DFT results

We ran r²SCAN on ScAu<sub>4</sub>Zn<sub>2</sub>Al (space group R-3m, rhombohedral) and found that its energy above the ground-state hull is 74 meV per atom, its atomisation energy per atom is 3.48 eV per atom, its Fermi-level density of states is 0.34 per eV per atom, its unrenormalized Sommerfeld coefficient γ<sub>0</sub> is 6.40 mJ/(mol K²), its calculated density is 12.28 g/cm³ and its formation energy with SOC is -0.467 eV per atom.
We ran r²SCAN on CrB-type YSi and found that its energy above the ground-state hull is 0.0 meV per atom, its atomisation energy per atom is 5.29 eV per atom, its Fermi-level density of states is 0.48 per eV per atom, its unrenormalized Sommerfeld coefficient γ<sub>0</sub> is 2.24 mJ/(mol K²) and its calculated density is 4.47 g/cm³. Experiment gives it a density of 4.53 g/cm³ (X-ray).
When Ca<sub>3</sub>Ag<sub>3</sub>In (space group C2/m, monoclinic) is calculated with r²SCAN, the energy above the ground-state hull is 53 meV per atom, the atomisation energy per atom is 2.80 eV per atom, the Fermi-level density of states is 0.57 per eV per atom, the unrenormalized Sommerfeld coefficient γ<sub>0</sub> is 9.45 mJ/(mol K²) and the calculated density is 5.00 g/cm³.
We ran r²SCAN on Os<sub>3</sub>RuSe<sub>8</sub> (space group R-3, rhombohedral) and found that its average linear CTE at 300 K is 6.793 ppm/°C, its Grüneisen constant γ at 300 K is 1.585, its heat capacity C<sub>p</sub> at 300 K is 278.9 J/(mol K) and its 298.15 K entropy is 335.5 J/(mol K).
We ran r²SCAN on Sc4GeSiN (space group Cmcm) and found that its energy above the ground-state hull is 83 meV per atom, its atomisation energy per atom is 5.37 eV per atom, its Fermi-level density of states is 0.70 per eV per atom, its unrenormalized Sommerfeld coefficient γ<sub>0</sub> is 11.48 mJ/(mol K²) and its calculated density is 3.85 g/cm³.
We ran a learned potential, harmonic, at constant volume, without any electrons' part, on a structure that the potential relaxed and DFT didn't on ZnAlSbTe (space group Pmn2<sub>1</sub>, orthorhombic) and found that its harmonic phonon heat capacity at 298 K calculated with a machine-learned potential is 93.2 J/(mol K).
When La<sub>3</sub>Nb<sub>8</sub>O<sub>24</sub> (space group C2/m, monoclinic) is calculated with r²SCAN, the energy above the ground-state hull is 12 meV per atom, the atomisation energy per atom is 6.90 eV per atom, the Fermi-level density of states is 0.08 per eV per atom, the unrenormalized Sommerfeld coefficient γ<sub>0</sub> is 6.7 mJ/(mol K²) and the calculated density is 5.22 g/cm³.
We ran r²SCAN on PtAg4Au3 (space group C2/m) and found that its energy above the ground-state hull is 29 meV per atom, its atomisation energy per atom is 3.48 eV per atom, its Fermi-level density of states is 0.31 per eV per atom, its unrenormalized Sommerfeld coefficient γ<sub>0</sub> is 5.84 mJ/(mol K²), its calculated density is 14.84 g/cm³ and its formation energy with SOC is -0.046 eV per atom.
We ran r²SCAN on VFe<sub>2</sub>Pt<sub>2</sub> (space group C2/m, monoclinic) and found that its energy above the ground-state hull is 71 meV per atom, its atomisation energy per atom is 5.45 eV per atom, its Fermi-level density of states is 0.63 per eV per atom, its unrenormalized Sommerfeld coefficient γ<sub>0</sub> is 7.35 mJ/(mol K²), its calculated density is 13.23 g/cm³ and its formation energy with SOC is -0.368 eV per atom.
When V<sub>5</sub>Al (space group Cmmm, orthorhombic) (on the lattice of Nb5Al) is calculated with PBEsol+DMFT, the γ is 45.246 mJ/(mol K²).
When Ba<sub>3</sub>PtIn (space group C2/m, monoclinic) is calculated with r²SCAN, the energy above the ground-state hull is 75 meV per atom, the atomisation energy per atom is 3.43 eV per atom, the Fermi-level density of states is 0.69 per eV per atom, the unrenormalized Sommerfeld coefficient γ<sub>0</sub> is 8.15 mJ/(mol K²), the calculated density is 5.56 g/cm³ and the formation energy with SOC is -0.561 eV per atom.
We ran r²SCAN on MgCrSe2 (space group P4/mmm) and found that its energy above the ground-state hull is 27 meV per atom, its atomisation energy per atom is 3.63 eV per atom, its Fermi-level density of states is 0.20 per eV per atom, its unrenormalized Sommerfeld coefficient γ<sub>0</sub> is 1.88 mJ/(mol K²) and its calculated density is 4.95 g/cm³.
When LuBiV<sub>2</sub>O<sub>8</sub> (space group I-4m2, tetragonal) is calculated with GGA-PBEsol, the ε<sub>∞</sub> (isotropic average) is 5.200, the average linear CTE at 300 K is 4.578 ppm/°C, the Grüneisen constant γ at 300 K is 0.764, the heat capacity C<sub>p</sub> at 300 K is 229.3 J/(mol K), the 298.15 K entropy is 264.6 J/(mol K) and the zero-frequency electronic refractive index (directional average) is 2.280.
When Li2PtH6 (space group Fm-3m) is calculated with r²SCAN, the S<sub>vib</sub> at 50 K is 14.4 J/(mol K), the S<sub>vib</sub> at 100 K is 43.2 J/(mol K), the S<sub>vib</sub> at 200 K is 96.3 J/(mol K), the S<sub>vib</sub> at 298 K is 137.7 J/(mol K), the S<sub>vib</sub> at 600 K is 233.1 J/(mol K) and the S<sub>vib</sub> at 1000 K is 323.1 J/(mol K).
When Co8Pt (space group I4/mmm) is calculated with r²SCAN, the energy above the ground-state hull is 35 meV per atom, the atomisation energy per atom is 4.85 eV per atom, the Fermi-level density of states is 0.71 per eV per atom, the unrenormalized Sommerfeld coefficient γ<sub>0</sub> is 15.12 mJ/(mol K²), the calculated density is 10.74 g/cm³ and the formation energy with SOC is -0.016 eV per atom.
When Nb3WAl2B2 (space group P3m1) is calculated with PBEsol+DMFT, the γ is 6.912 mJ/(mol K²).
When Sr<sub>8</sub>NiRh<sub>2</sub> (space group P-1, triclinic) is calculated with r²SCAN, the energy above the ground-state hull is 101 meV per atom, the atomisation energy per atom is 2.78 eV per atom, the Fermi-level density of states is 0.58 per eV per atom, the unrenormalized Sommerfeld coefficient γ<sub>0</sub> is 15.2 mJ/(mol K²) and the calculated density is 3.70 g/cm³.
When LaNi<sub>4</sub>Al<sub>8</sub> (space group I4/mmm, tetragonal) is calculated with r²SCAN, the energy above the ground-state hull is 64 meV per atom, the atomisation energy per atom is 4.52 eV per atom, the Fermi-level density of states is 0.37 per eV per atom, the unrenormalized Sommerfeld coefficient γ<sub>0</sub> is 11.3 mJ/(mol K²) and the calculated density is 5.13 g/cm³.
We ran r²SCAN on HfPt<sub>4</sub>Zn<sub>2</sub>Ga (space group P4/mmm, tetragonal) and found that its energy above the ground-state hull is 90 meV per atom, its atomisation energy per atom is 5.12 eV per atom, its Fermi-level density of states is 0.25 per eV per atom, its unrenormalized Sommerfeld coefficient γ<sub>0</sub> is 4.64 mJ/(mol K²), its calculated density is 15.63 g/cm³ and its formation energy with SOC is -0.735 eV per atom.
When Zr3Pd3ZnIn2 (space group Amm2) is calculated with r²SCAN, the energy above the ground-state hull is 4 meV per atom, the atomisation energy per atom is 4.61 eV per atom, the Fermi-level density of states is 0.36 per eV per atom, the unrenormalized Sommerfeld coefficient γ<sub>0</sub> is 7.65 mJ/(mol K²) and the calculated density is 8.76 g/cm³.
We ran DFT-LDA on B1 PbSe and found that its average linear CTE at 300 K is 16.35 ppm/°C, its Grüneisen constant γ at 300 K is 1.951, its heat capacity C<sub>p</sub> at 300 K is 50.46 J/(mol K) and its 298.15 K entropy is 98.56 J/(mol K). Measurements on it find a linear thermal expansion coefficient of 19.4 10⁻⁶/K (295 K), a Grüneisen parameter of 1.65 (NaCl type), a heat capacity of 50.2 J/(mol K) (298.15 K, evaluated compilation) and a standard entropy of 102.5 J/(mol K) (298.15 K, evaluated compilation).
When WMo3 (space group Pm-3n) is calculated with r²SCAN, the energy above the ground-state hull is 105 meV per atom, the atomisation energy per atom is 6.11 eV per atom, the Fermi-level density of states is 0.45 per eV per atom, the unrenormalized Sommerfeld coefficient γ<sub>0</sub> is 4.24 mJ/(mol K²), the calculated density is 12.28 g/cm³ and the formation energy with SOC is 0.103 eV per atom.
We ran r²SCAN on Pd<sub>6</sub>GaTe (space group P4/mmm, tetragonal) and found that its energy above the ground-state hull is 65 meV per atom, its atomisation energy per atom is 4.04 eV per atom, its Fermi-level density of states is 0.48 per eV per atom, its unrenormalized Sommerfeld coefficient γ<sub>0</sub> is 9.12 mJ/(mol K²), its calculated density is 11.07 g/cm³ and its formation energy with SOC is -0.322 eV per atom.
When FeIrAs (space group P-62m, hexagonal) (on the lattice of FeCoAs) is calculated with PBEsol+DMFT, the γ is 31.68 mJ/(mol K²).